Computed values

## VNi₅ in #189
HISS results
cell volume per atom: 10.5 Å3/atom

## RhIrTaO₆ in #102
r2SCAN results
cell volume per atom: 11.0 Å3/atom

## Ta₄Zr₂C₃ in #156
PET-OMAD-S (machine-learned potential) results
cell volume per atom: 14.5 Å3/atom

## Ti₄Ga₃ in #191
r2SCAN results
cell volume per atom: 15.6 Å3/atom

## In₄SiS₃ in #69
PBEsol results
cell volume per atom: 21.3 Å3/atom

## wolframite-type GaTaO4 in P2/c
HSE06 results
cell volume per atom: 10.6 Å3/atom

## Ga₃WN₅ in #4
r2SCAN results
cell volume per atom: 13.0 Å3/atom

## V3Fe in Pm-3n
PBEsol results
cell volume per atom: 12.1 Å3/atom

## Sc₅InYN₇ in #160
PBEsol results
cell volume per atom: 11.8 Å3/atom

## Al₄SiC₄ in #186, -2% biaxial strain in the (0001) plane
PET-OMAD-S+D3(BJ) (machine-learned potential) results
cell volume per atom: 10.6 Å3/atom
observed: unstrained Al4SiC4 (P63mc): volume 11.20 Å³/atom (298 K, diffraction)

## BaFeZnGa₂ in #123
r2SCAN results
cell volume per atom: 21.6 Å3/atom

## Ti₃Zn₂Si in #123
SevenNet-0 (machine-learned potential) results
cell volume per atom: 14.8 Å3/atom

## Y₆AuBr₁₀ in #2
r2SCAN+rVV10 results
cell volume per atom: 30.5 Å3/atom

## Ba₂Ga in #62
r2SCAN+rVV10 results
cell volume per atom: 39.0 Å3/atom

## ZrTi₂O in #65
vdW-DF2 results
cell volume per atom: 15.7 Å3/atom

## Co₂NiCu₂ in #12, +1% uniaxial strain along [010]
PET-OMat-S (machine-learned potential) results
cell volume per atom: 11.3 Å3/atom